{"formula": "tetragonal B5CSm", "sg": "#99", "xc": "DFT (PBEsol)", "magnetic moment [μB/atom]": 0.84}
{"formula": "AgCrVO4", "sg": "P4/nmm", "xc": "r2SCAN+U", "magnetic moment [μB/atom]": 0.00}
{"formula": "tetragonal CoCuGe2Sr", "sg": "#119", "xc": "DFT (r2SCAN)", "magnetic moment [μB/atom]": 0.00}
{"formula": "monoclinic Ge2MgO6V", "sg": "#14", "xc": "r2SCAN+U", "magnetic moment [μB/atom]": 0.00}
{"formula": "rhombohedral Bi2In11Se16", "sg": "#166", "xc": "r2SCAN+rVV10", "magnetic moment [μB/atom]": 0.00}
{"formula": "Ni15GaAl4", "sg": "P4/mmm", "xc": "DFT (r2SCAN)", "magnetic moment [μB/atom]": 0.23}
{"formula": "tetragonal FeGa2Nb2", "sg": "#127", "xc": "DFT (r2SCAN)", "magnetic moment [μB/atom]": 0.47}
{"formula": "orthorhombic GeNiRh3", "sg": "#63", "xc": "DFT (r2SCAN)", "magnetic moment [μB/atom]": 0.00}
{"formula": "monoclinic C3Nb2Ta", "sg": "#12", "xc": "DFT (r2SCAN)", "magnetic moment [μB/atom]": 0.00}
{"formula": "cubic GeNb", "sg": "#198", "xc": "DFT (r2SCAN)", "magnetic moment [μB/atom]": 0.00}
{"formula": "Sr2Ni3Sn5", "sg": "Ibam", "xc": "DFT (r2SCAN)", "magnetic moment [μB/atom]": 0.00}
{"formula": "Sc2TiGe", "sg": "Cmcm", "xc": "WC", "magnetic moment [μB/atom]": 0.68}
{"formula": "rhombohedral Fe3S4", "sg": "#166", "xc": "rVV10", "remark": "doubtful", "magnetic moment [μB/atom]": 0.29, "experiment": "Fe3S4 (Fd-3m): saturation moment per atom = 0.4843 μB (powder, 10 K, magnetometry)"}
{"formula": "orthorhombic CrMg14Sn", "sg": "#38", "xc": "DFT (r2SCAN)", "magnetic moment [μB/atom]": 0.00}
{"formula": "cubic I6Rb2Ru", "sg": "#225", "xc": "DFT (LDA)", "remark": "doubtful: the smearing may have much effect on the result", "magnetic moment [μB/atom]": 0.22}
{"formula": "Sc3Ir4Al", "sg": "Pmmm", "xc": "DFT (r2SCAN)", "magnetic moment [μB/atom]": 0.00}
{"formula": "monoclinic O6OsPb2Tl2", "sg": "#12", "xc": "DFT (r2SCAN)", "magnetic moment [μB/atom]": 0.18}
{"formula": "cubic MnNi7", "sg": "#225", "xc": "hybrid DFT (HSE06)", "remark": "doubtful: the cells may be in different spin or electronic states, so their differences needn't come from the stated change", "magnetic moment [μB/atom]": 1.18}
{"formula": "tetragonal AlLiS2", "sg": "#115", "xc": "DFT (r2SCAN)", "magnetic moment [μB/atom]": 0.00}
{"formula": "tetragonal ordered Ni2CuIn0.5Ga0.5", "sg": "#139", "case": "constrained to the Pt4Cu2InGa lattice", "xc": "DFT (r2SCAN)", "magnetic moment [μB/atom]": 0.00}
{"formula": "Zr36Au17C18S", "sg": "P-6m2", "xc": "DFT (r2SCAN)", "remark": "the magnetic order is undecided", "magnetic moment [μB/atom]": 0.01}
{"formula": "orthorhombic Ga2N4Sr3", "sg": "#52", "xc": "DFT (r2SCAN)", "magnetic moment [μB/atom]": 0.00}
{"formula": "Cs2EuCl5", "sg": "Pnma", "xc": "r2SCAN+rVV10", "magnetic moment [μB/atom]": 0.75}
{"formula": "tetragonal GdLiOS", "sg": "#129", "xc": "DFT (r2SCAN)", "magnetic moment [μB/atom]": 0.00}
{"formula": "AgAtCl5", "sg": "P-1", "xc": "r2SCAN+rVV10", "magnetic moment [μB/atom]": 0.00}
{"formula": "monoclinic BaI4V", "sg": "#10", "xc": "BEEF-vdW", "magnetic moment [μB/atom]": 0.50}
{"formula": "hexagonal B2Mn", "sg": "#194", "case": "constrained to the WB2 lattice", "xc": "hybrid DFT (HSE06)", "magnetic moment [μB/atom]": 1.09, "experiment": "unstrained B2Mn (AlB2 type, P6/mmm): saturation moment per atom = 0.0833 μB (bulk magnetic measurements)"}
{"formula": "trigonal Ba3Fe2GaO9", "sg": "#164", "xc": "r2SCAN+U", "magnetic moment [μB/atom]": 0.47}
{"formula": "Sr5Sb3O", "sg": "I4/mcm", "xc": "r2SCAN+rVV10", "magnetic moment [μB/atom]": 0.00}
{"formula": "trigonal Ba4Cr2NbS9", "sg": "#150", "xc": "DFT (r2SCAN)", "magnetic moment [μB/atom]": 0.10}
{"formula": "monoclinic I6NiPd2", "sg": "#12", "xc": "r2SCAN+U+rVV10", "magnetic moment [μB/atom]": 0.00}
{"formula": "Mn3Ge2", "sg": "R-3m", "xc": "DFT (r2SCAN)", "magnetic moment [μB/atom]": 0.00}